First-principles data

r2SCAN gives SrGeTeO6 in P312 a theoretical VBM–CBM gap of 4.00 eV.

PBEsol predicts that 3R-CaSi₂ in R3̄m, No. 166 (+2.4% uniaxial strain along [11-20]) has a lattice parameter c of 15.61 Å, a D_calc of 2.405 g/cm³, a mean distance to the closest neighbouring atom of 2.623 Å, a minimum first-shell distance around Ca of 3.057 Å, a distance from Ca to its farthest first-shell neighbor of 3.084 Å and an average lateral strain of -0.556 %. In the lab, unstrained CaSi2 (3-layer polytype, R-3m) shows a = 3.825, c = 15.882 Å (powder X-ray diffraction). In the lab, unstrained CaSi2 (hexagonal, R-3m) shows a density of 2.456 g/cm³.

r2SCAN gives tetragonal Pt₂AcRa in I4₁/amd, No. 141 a mean atomic volume of 32.1 Å^3/atom.

PET-OMAD-S (machine-learned potential) gives tetragonal AlIn₂N₂As in I4̄m2, No. 119 a minimum optical phonon frequency ω_min at the Γ point (imaginary modes negative) of 65.68 cm-1.

HSE06 predicts that orthorhombic VAgTl₂Se₄ in Fddd, No. 70 has a theoretical lowest direct bandgap of 1.74 eV.

r2SCAN predicts that tetragonal EuNaO₂ in I4₁/amd, No. 141 has an enthalpy of formation of -2.57 eV/atom.

PBE predicts that orthorhombic Na₂SiO₃ in Cmc2₁, No. 36 has an enthalpy of formation of -2.34 eV/atom. In experiments on it, the formation enthalpy is -1561.5 kJ/mol (orthorhombic, 298 K).

PBE gives trigonal Zr₂N₂Te in P3̄m1, No. 164 a D_calc of 6.64 g/cm³, a ΔE vs. competing phases of -28 meV per atom, a cohesive energy of the solid of 6.49 eV/atom and a DOS(EF) of 0.14 per eV per atom.

PBEsol with the coupling to phonons gives hexagonal BeTiB in P6₃/mmc, No. 194 a Sommerfeld constant γ of 2.69 mJ/(mol K²).

PBE predicts that cubic Rh₉Ti₇ in Pm3̄m, No. 221 has a D_calc of 8.78 g/cm³, a ΔE vs. competing phases of 88 meV per atom, a cohesive energy of the solid of 6.20 eV/atom and a DOS(EF) of 1.05 per eV per atom.

LAK gives SiSn in P2/c a mean density of states in a window of roughly ±0.2 eV centred on EF of 0.391 states/eV per atom and a mean magnitude of the group velocity on the Fermi surface of 10.22 10⁵ m/s.

PBEsol gives tetragonal ordered Sn₀.₅Si₀.₅O₂ in I4̄, No. 82 an effective mass of electrons of 0.60 m_0.

MS2 predicts that AlInSb2 in P-4m2 (remark: doubtful: it includes the strain energy of another functional's geometry) has a ΔE_mix vs. F4̄3m AlSb and F4̄3m InSb of 8.581 meV per atom.

PBEsol predicts that RuTi2C2N in P-3m1 (on the lattice of HfTi2C2N) has a ρλ along the c-axis of 6.763 10⁻¹⁶ Ω m².

r²SCAN+U gives tetragonal V₂BiRbO₆ in P4/mmm, No. 123 an enthalpy of formation of -2.15 eV/atom.

PBEsol predicts that rhombohedral YOF in R-3m has a unit cell dimension a of 3.773 Å, a lattice parameter c of 18.81 Å, a D_calc of 5.322 g/cm³ and a mean distance to the closest neighbouring atom of 2.304 Å. In experiments on it, a = 3.826, c = 18.97 Å (rhombohedral, hexagonal axes) and the density is 5.23 g/cm³ (rhombohedral, powder, X-ray density, X-ray diffraction).

r2SCAN predicts that monoclinic Li₂HPO₄ in P2₁, No. 4 has an enthalpy of formation of -2.24 eV/atom.

a learned potential, quasi-harmonic to first order, on a structure that the potential relaxed and DFT didn't gives LaCo2B2 in P21/c an orientationally averaged coefficient of linear thermal expansion α at room temperature from a machine-learned interatomic potential of 7.5 10⁻⁶/K, an average coefficient of linear thermal expansion between 300 and 1000 K from a machine-learned interatomic potential of 8.8 10⁻⁶/K, a mean Grüneisen constant at room temperature using a machine-learned force field of 1.34 and an αV KT (300 K, ML potential) of 3.47 MPa/K.

r2SCAN predicts that orthorhombic Rh₂MnMo in Pmma, No. 51 has a D_calc of 10.46 g/cm³, a ΔE vs. competing phases of 17 meV per atom, a cohesive energy of the solid of 5.22 eV/atom and a DOS(EF) of 0.63 per eV per atom.

PBEsol predicts that CaPdHg2In2 in Pmma has a fully quasi-harmonic average linear thermal expansivity at room temperature using the PBEsol functional of 27.2 10⁻⁶/K and a fraction of the positive thermal expansion canceled by negative-Grüneisen modes at room temperature (PBEsol) of 0.0 %.

r²SCAN+rVV10, harmonic predicts that cubic CdLiSb in F4̄3m, No. 216 has a maximum phonon wavenumber at the r2SCAN level of 284 cm-1, a largest-magnitude imaginary frequency in the r2SCAN phonon spectrum (shown as negative, 0 if none) of 0 cm-1, a r2SCAN frequency of the lowest optical mode at Γ (negative values denote imaginary frequencies) of 131 cm-1, an average vibrational frequency of Sb (r2SCAN) of 110 cm-1, a one-dimensional root-mean-square displacement of antimony at 0 K from r2SCAN of 0.0405 Å and an average force constant of the Sb atoms from the r2SCAN meta-GGA of 104 N/m.

r2SCAN gives trigonal Mn₂CaAs₂ in P3̄m1, No. 164 a G-modulus of 39.7 GPa and a tensile modulus of 97 GPa.

PBEsol+DMFT at 600 K with J = 0.9 eV and a fixed double counting, paramagnetic gives tetragonal Mn₃Lu₂Si₅ in P4/mnc, No. 128 (j: 0.9, double counting: fixed, kelvin: 600) an energy gap from paramagnetic DMFT of 0.0 eV, a DMFT quasiparticle mass enhancement m*/mb of 3.0, a DMFT Sommerfeld coefficient per mole of formula units of 69.3 mJ/(mol K²), a largest persistent on-site moment along one axis in the paramagnetic DMFT solution of 1.4 μB and a largest DMFT instantaneous local moment m_inst along the spin quantisation axis of 2.40 μB.

PBEsol+D3 predicts that CaC₂-I in I4/mmm, No. 139 has a mean atomic volume of 15.4 Å^3/atom. As measured, CaC2 (P-1) has a volume of 16.32 Å³/atom (diffraction).

PET-OMAD-S (machine-learned potential) gives Ca2MgC3N6 in C2/m a VRH shear modulus G of 22.64 GPa, a Young's modulus E in the Hill approximation of 61.97 GPa, a maximum zone-centre phonon frequency ω_max of the modelled cell of 2069 cm-1, a ΔE_mix vs. R3̄m CaCN₂ and R3̄m MgCN₂ of 9.446 meV per atom, a Poisson's ratio (Voigt–Reuss–Hill average) of 0.368 and a polycrystalline longitudinal sound velocity of 6.745 km/s.

PET-OMat-S (machine-learned potential) predicts that CuRuRhNiAl4 in Pm (2 + 2 superlattice) has a mean atomic volume of 13.1 Å^3/atom.

MACE-MPA-0 (machine-learned potential) predicts that Mn5NiO8 in R-3m (remark: not the ground state) has a minimum optical phonon frequency ω_min at the Γ point (imaginary modes negative) of -237.4 cm-1.

r2SCAN predicts that monoclinic ZnSe₆ in C2, No. 5 has a mean atomic volume of 25.5 Å^3/atom.

r2SCAN gives monoclinic MnCaSrSb₂ in Cc, No. 9 an enthalpy of formation of -0.95 eV/atom.

r2SCAN gives orthorhombic CoTi₃B₂ in Amm2, No. 38 a mean atomic volume of 11.5 Å^3/atom.

r2SCAN predicts that PaBC in I41/amd has a D_calc of 10.97 g/cm³, a ΔE vs. competing phases of 21 meV per atom, a cohesive energy of the solid of 7.42 eV/atom and a DOS(EF) of 0.31 per eV per atom.

r2SCAN gives monoclinic LuPmO₃ in Cm, No. 8 an enthalpy of formation of -3.75 eV/atom.